Crystal & Space group & Case & Theory & Remark & Volume [Å³ per atom] & lab value \\
\hline
NbMn$_{3}$B$_{2}$ & P6/mmm & - & DFT-r2SCAN & - & 11 & - \\
Ca$_{3}$Mg & Pm-3m & - & DFT-r2SCAN & - & 37 & - \\
Zn$_{2}$GeO$_{4}$ & I-42d & - & rigid-ion Morse (force field) & - & 12 & Zn2GeO4 (R-3): volume = 13.41 Å³/atom (diffraction) \\
Pd2Tl3 & P-3m1 & - & DFT-r2SCAN & - & 22 & - \\
ZnCdN$_{12}$ & P1 & - & SOGGA & - & 15 & - \\
LiTaGa2 & P4/mmm & - & DFT-PBEsol & - & 15 & - \\
Ni2MoWGe4Si4 & C222 & - & vdW-DF3-opt2 & - & 14 & - \\
Ti2Si3 & P63/mmc & - & DFT-HSE06 & - & 16 & - \\
AgHgInF$_{6}$ & P4$_{2}$nm & - & DFT-r2SCAN & - & 16 & - \\
Ba$_{2}$Hf$_{7}$O$_{16}$ & R-3 & - & DFT-r2SCAN & - & 13 & - \\
In & Cmcm & - & GAM & doubtful: it relaxed to a cell whose proportions differ from the given one's by over 8% & 28 & In (I4/mmm): volume = 26.02 Å³/atom (diffraction) \\
Cu$_{2}$(SO$_{4}$)$_{3}$ & C2/c & - & DFT-r2SCAN & - & 13 & - \\
BaSrGaNbO$_{6}$ & F-43m & - & PBE0 & - & 13 & - \\
ZrCu5Ga & P4/mmm & - & DFT-r2SCAN & - & 15 & - \\
Ca$_{2}$(O$_{2}$)F$_{2}$ & C2/m & - & DFT-r2SCAN & - & 13 & - \\
CsNaOsO$_{4}$ & I-4 & -1% biaxial strain in the (100) plane & DFT-r2SCAN & - & 23 & - \\
Ni4N & Pm-3m & - & DFT (LDA) & - & 10 & - \\
CeRb$_{2}$I$_{4}$Cl$_{2}$ & C2/m & - & r2SCAN+rVV10 & - & 39 & - \\
K$_{2}$Ir(IO$_{3}$)$_{6}$ & R-3 & - & DFT-r2SCAN & - & 15 & - \\